{"compound": "LiMnS2", "space_group": "No. 58", "method": "r2SCAN+rVV10", "theoretical density [g/cm^3]": 3.28, "E_compound − E_competing phases [meV/atom]": -19, "atomisation energy per atom [eV per atom]": 3.99}
{"compound": "ordered GeSe0.5Te0.5", "system": "2D sheet, uniaxial strain of +1% in the sheet plane, transverse to the shortest primitive vector", "method": "GLLB-SC", "calculated bandgap energy [eV]": 1.1}
{"compound": "Li5Pt6P6", "space_group": "Im-3m", "method": "r2SCAN meta-GGA", "calculated bandgap energy [eV]": 0.0}
{"compound": "Li5TlS4", "space_group": "P-4m2", "method": "r2SCAN meta-GGA", "theoretical density [g/cm^3]": 3.25, "E_compound − E_competing phases [meV/atom]": 74, "atomisation energy per atom [eV per atom]": 3.32}
{"compound": "L12 Pt3Zn", "space_group": "Pm-3m", "method": "GGA-PBE", "average volume per atom [Å³ per atom]": 15, "lab value": "volume 14.75 Å³/atom (diffraction)"}
{"compound": "NbPSe3", "space_group": "No. 148", "method": "r2SCAN meta-GGA", "calculated bandgap energy [eV]": 0.1}
{"compound": "Mg4Rh2H11", "space_group": "No. 99", "method": "isotropic Eliashberg theory in PBEsol", "superconducting T_c within the isotropic approximation to Eliashberg theory [K]": 9.3}
{"compound": "K2InAlS4", "space_group": "I-4", "method": "r2SCAN meta-GGA", "net spin moment [Bohr magnetons per atom]": 0.0}
{"compound": "Nb3SeBr7", "space_group": "No. 156", "method": "r2SCAN meta-GGA", "theoretical density [g/cm^3]": 5.09, "E_compound − E_competing phases [meV/atom]": -59, "atomisation energy per atom [eV per atom]": 3.99}
{"compound": "Cs2YbCl4", "space_group": "No. 139", "method": "HSE06 hybrid DFT", "calculated bandgap energy [eV]": 2.8}
{"compound": "K2NiOsO6", "space_group": "No. 225", "method": "r2SCAN meta-GGA", "theoretical density [g/cm^3]": 5.90, "E_compound − E_competing phases [meV/atom]": 42, "atomisation energy per atom [eV per atom]": 4.54}
{"compound": "W3Ru", "space_group": "No. 221", "method": "r2SCAN meta-GGA", "average DOS within approximately ±0.2 eV of the Fermi level [states/eV per atom]": 0.913, "average electron speed at the Fermi level [10⁵ m/s]": 6.036, "unscreened plasma energy averaged over polarisation directions [eV]": 8.084, "directionally averaged resistivity–mean free path product [10⁻¹⁶ Ω m²]": 5.178}
{"compound": "Li2ZnTiO4", "space_group": "No. 82", "method": "r2SCAN meta-GGA", "calculated bandgap energy [eV]": 4.7}
{"compound": "ordered In0.5GaAl0.5O3", "space_group": "No. 146", "method": "GGA-PBEsol", "static dielectric constant κ": 14}
{"compound": "Co3Ni2Zn", "space_group": "No. 123", "method": "r2SCAN meta-GGA", "largest site-resolved magnetic moment [Bohr magnetons]": 2.02, "spontaneous magnetization [T]": 0.00, "unsigned degree of spin polarisation at E_F [%]": 0.0, "energy by which FM order is favored over the best competing order [meV per magnetic atom]": -6}
{"compound": "Cs2CuGeBr2Cl4", "space_group": "No. 139", "method": "r2SCAN+rVV10", "net spin moment [Bohr magnetons per atom]": 0.0}
{"compound": "Tl3FeF6", "space_group": "P21/c", "method": "r2SCAN+rVV10", "ΔH_f [eV per atom]": -2.2}
{"compound": "ScAl2N3", "space_group": "No. 36", "method": "HSE06 hybrid DFT", "calculated bandgap energy [eV]": 4.2}
{"compound": "Ga4AsN3", "space_group": "P-43m", "method": "GGA-PBEsol", "longitudinal acoustic velocity (polycrystalline average) [km s⁻¹]": 6.260, "v_t (polycrystal) [km s⁻¹]": 3.493, "Debye temperature from elastic constants [K]": 482.5}
{"compound": "Pt5SiSb", "space_group": "No. 123", "method": "r2SCAN meta-GGA", "theoretical density [g/cm^3]": 16.55, "atomisation energy per atom [eV per atom]": 5.53, "density of states at the Fermi energy [per eV per atom]": 0.43}
{"compound": "ZrSnS2Se2", "space_group": "No. 6", "system": "2D sheet, number of layers: 2", "method": "PBE+D3(BJ)", "cleaving energy [J/m2]": 0.4}
{"compound": "Cs2AlBS4", "space_group": "P-1", "method": "r2SCAN+rVV10", "average volume per atom [Å³ per atom]": 28}
{"compound": "PaPtP", "space_group": "No. 187", "method": "r2SCAN meta-GGA", "average volume per atom [Å³ per atom]": 19}
{"compound": "YZrPS2", "space_group": "No. 70", "method": "r2SCAN meta-GGA", "theoretical density [g/cm^3]": 3.72, "atomisation energy per atom [eV per atom]": 5.62}